Compound	Symmetry	System	Method	Calculated Eg [eV]	expt.
B1 F2 O3 Rb1 Zn2	R32	-	DFT-PBE	3.39	-
Al1 W1	Cmcm	-	optB86b-vdW	0.00	-
Nb2 Pd1 S6	C2/m	-	hybrid DFT (HSE06)	0.00	-
Cl2 Hg3 O2	P21/c	-	hybrid DFT (HSE06)	1.31	-
As1 Nb1 P1 Ta1	Imm2	(010) in-plane biaxial strain of -1.2%	PW91	0.00	-
Na6 O7 Si2	P1	-	hybrid DFT (HSE06)	4.77	-
LiAgI2	P-4m2	-	DD-RSH-CAM with spin-orbit coupling	4.49	-
NbTaAl2	I4/mmm	-	DFT-PBE	0.00	-
B1 F5 H3 P1	P1	-	r2SCAN+D4	7.32	-
Hg1 Lu1 Se3 Tl1	Cmcm	-	hybrid DFT (HSE06)	2.02	-
Mg1 Rb2 S4 Si1	I-4	-	hybrid DFT (HSE06)	4.65	-
Ba1 Nb3 O9 Sr2	P4/mmm	(110) in-plane biaxial strain of +2.4%	DFT (r2SCAN)	0.00	-
rutile MgF2	P42/mnm	-	GW (G0W0@PBEsol)	11.51	band gap 12.4 eV (reflectance)
HB3O4	I212121	-	DFT (r2SCAN)	6.61	-
Hf1 O4 Th1	I41/amd	-	hybrid DFT (HSE06)	5.50	-
Fe2TaIn	Fm-3m	-	DFT-PBEsol	0.00	-
wurtzite GeC	-	-	B3LYP	4.05	-
Al1 B2 N3	C2/m	at 0.5 GPa	SCAN	3.38	-
TaInS2	P-6m2	(11-20) surface, 6.7 Å film	DFT-PBEsol	0.00	-
La4 Th1	I4/m	-	DFT (r2SCAN)	0.00	-
ZnCl2	I-42d	-	hybrid DFT (HSE06)	5.59	-
In3PAs2	P3m1	(11-20) surface, 8.5 Å film	DFT-PBE	1.04	bulk In3PAs2 (alloy, F-43m): band gap 0.7 eV (0 K, transmission edge and photoluminescence)
wurtzite GaN	-	-	hybrid DFT (HSE06)	3.25	band gap 3.42 eV (direct)
zinc-blende GaAs	F-43m	+3% strain applied along the [001] axis	GW (G0W0@PBEsol)	1.00	unstrained GaAs (sphalerite, F-43m): band gap 1.42 eV (298 K)
Ca3 Ga1 Ni5	P-1	-	DFT (r2SCAN)	0.00	-
CrRh	P4/mmm	-	DFT (r2SCAN)	0.00	-
Sn3SiGe2O12	P2	-	r2SCAN+D3(BJ)	2.93	-
InAlS3	R3m	-	hybrid DFT (HSE06)	2.74	-
I2 Se1 Sr2	P-3m1	-	hybrid DFT (HSE06)	3.70	-
Ge1 Ti1 V1	I4/mmm	-	DFT (r2SCAN)	0.00	-
HAlO2	Pmn21	-	HSE06@PBE	7.98	-
Cl6 Rb2 Se1	Fm-3m	-	r2SCAN+rVV10	2.55	-